Simulation summary

When Mn2ZnAs2 (P-3m1) is measured, the volume is 19.13 Å³/atom (diffraction). r2SCAN+rVV10 gives Mn2ZnAs2 in Cm a volume of 18.7 Å³/atom.